First-principles data

Task: estimate the r²SCAN+rVV10 result for Sr4Ir in Cmce, orthorhombic.
Answer: distance to the convex hull 32 meV/atom, atomisation energy per atom 3.20 eV per atom, DOS at the Fermi level 0.56 per eV per atom, band-structure Sommerfeld coefficient γ_band 6.55 mJ/(mol K²), density 4.09 g/cc and ΔHf (incl. SOC) -0.095 eV per atom

Q: What does DFT-r2SCAN give for TiRuAl2 in P-6m2, hexagonal?
A: The entropy at 298.15 K is 101.00 J/(mol K).

Task: estimate the PBEsol+DMFT result for a (110) slab of ScRu2Bi in Fm-3m, cubic (6.8 Å thick film).
Answer: linear specific heat coefficient γ 12.196 mJ/(mol K²)

Q: What does PET-OMAD-S (machine-learned potential) give for tetragonal zircon BiVO4?
A: The lowest zone-center optical phonon frequency (negative if imaginary) is 72.20 cm^-1, the directionally averaged linear coefficient of thermal expansion (CTE) at 300 K is 8.392 10⁻⁶/K, the basal-plane linear expansion coefficient α⊥ at 300 K is 6.230 10⁻⁶/K, the c-axis coefficient of thermal expansion (CTE) at 300 K is 12.71 10⁻⁶/K, the Grüneisen coefficient at a temperature of 300 K is 1.256 and the constant-pressure heat capacity (Cp) at 300 K is 118.14 J/(mol K).
Measurements on BiVO4 (monoclinic, C2/c) find a linear thermal expansion coefficient of 4.664 10⁻⁶/K (ceramic, 298 to 508 K, dilatometry).

Q: What does r²SCAN+rVV10 give for AgSc2InTe4 in Cmcm, orthorhombic?
A: The distance to the convex hull is 112 meV/atom, the atomisation energy per atom is 3.93 eV per atom, the DOS at the Fermi level is 0.03 per eV per atom, the band-structure Sommerfeld coefficient γ_band is 0.56 mJ/(mol K²), the density is 6.03 g/cc and the ΔHf (incl. SOC) is -0.890 eV per atom.

Task: estimate the DFT-r2SCAN result for GdInO3 in P63cm, hexagonal.
Answer: heat capacity Cv at 50 K 18.5 J/(mol K), heat capacity Cv at 100 K 46.0 J/(mol K), heat capacity Cv at 200 K 83.5 J/(mol K), heat capacity Cv at 298 K 101.5 J/(mol K), heat capacity Cv at 600 K 118.0 J/(mol K) and heat capacity Cv at 1000 K 122.0 J/(mol K)

Q: What does DFT-r2SCAN give for AgAu14Sn in P4/mmm?
A: The distance to the convex hull is 21 meV/atom, the atomisation energy per atom is 3.39 eV per atom, the DOS at the Fermi level is 0.34 per eV per atom, the band-structure Sommerfeld coefficient γ_band is 12.8 mJ/(mol K²), the density is 17.36 g/cc and the ΔHf (incl. SOC) is -0.008 eV per atom.

Q: What does PET-OMAD-S (machine-learned potential) give for HfSi in Cmcm, orthorhombic?
A: The lowest zone-center optical phonon frequency (negative if imaginary) is 111.7 cm^-1, the directionally averaged linear coefficient of thermal expansion (CTE) at 300 K is 8.772 10⁻⁶/K, the Grüneisen coefficient at a temperature of 300 K is 1.690, the constant-pressure heat capacity (Cp) at 300 K is 45.12 J/(mol K) and the entropy at 298.15 K is 57.26 J/(mol K).

Q: What does r²SCAN, harmonic give for Pr2MgNiO6 in R-3, rhombohedral (element: Ni)?
A: The first phonon band gap edge ratio from r2SCAN (upper/lower, 1 when there is no gap) is 1.11, the zero-point energy (ZPE) calculated with r2SCAN is 66.4 meV/atom, the S_vib(298 K, r2SCAN) is 192 J/(mol K), the Ni phonon band center from r2SCAN is 381 cm^-1, the average force constant of the Ni atoms from the r2SCAN meta-GGA is 600 N/m and the 1D u_rms(Ni) at 0 K (r2SCAN) is 0.0313 angstrom.

Task: estimate the DFT-r2SCAN result for BaPH in R3m, rhombohedral.
Answer: heat capacity Cv at 50 K 22.8 J/(mol K), heat capacity Cv at 100 K 39.3 J/(mol K), heat capacity Cv at 200 K 52.8 J/(mol K), heat capacity Cv at 298 K 58.8 J/(mol K), heat capacity Cv at 600 K 65.4 J/(mol K) and heat capacity Cv at 1000 K 69.6 J/(mol K)

Task: estimate the DFT-r2SCAN result for YbCoGe2 in Cmcm.
Answer: distance to the convex hull 13 meV/atom, atomisation energy per atom 4.13 eV per atom, DOS at the Fermi level 0.86 per eV per atom, band-structure Sommerfeld coefficient γ_band 8.12 mJ/(mol K²), density 8.94 g/cc and ΔHf (incl. SOC) -0.516 eV per atom

Task: estimate the PBEsol+DMFT result for a (10-11) film of Ni2AuIn4 (about 7 Å thick (on the ordered crystal's own axes), with Bi for the outermost In).
Answer: linear specific heat coefficient γ 9.772 mJ/(mol K²)

Q: What does DFT-r2SCAN give for Ag3SeS in C2/m, monoclinic?
A: The distance to the convex hull is 90 meV/atom, the atomisation energy per atom is 2.85 eV per atom, the DOS at the Fermi level is 0.33 per eV per atom, the band-structure Sommerfeld coefficient γ_band is 3.95 mJ/(mol K²) and the density is 6.63 g/cc.

Task: estimate the PBEsol+DMFT result for NiSn4Sb5 in Fmmm, orthorhombic.
Answer: linear specific heat coefficient γ 15.62 mJ/(mol K²)

Task: estimate the DFT-r2SCAN result for Ti3Ca2 metallic glass (remark: a learned potential made the glass; the alloy has partly unmixed).
Answer: DOS at the Fermi level 1.2 per eV per atom and γ_band 3.4 ×10⁻⁴ k_B/K per atom

Q: What does r²SCAN+rVV10 give for amorphous Si88Al12 oxynitride with 66% N (remark: a learned potential made the glass)?
A: The S_vib at T = 300 K is 1.31 k_B per atom and the zero-point energy (ZPE) is 108 meV/atom.